Table 3. First ionization energy of some elements
Element	IE (eV)
phosphorus	10.49
sulfur	10.36
chlorine	12.97
argon	15.76
potassium	4.34
calcium	6.11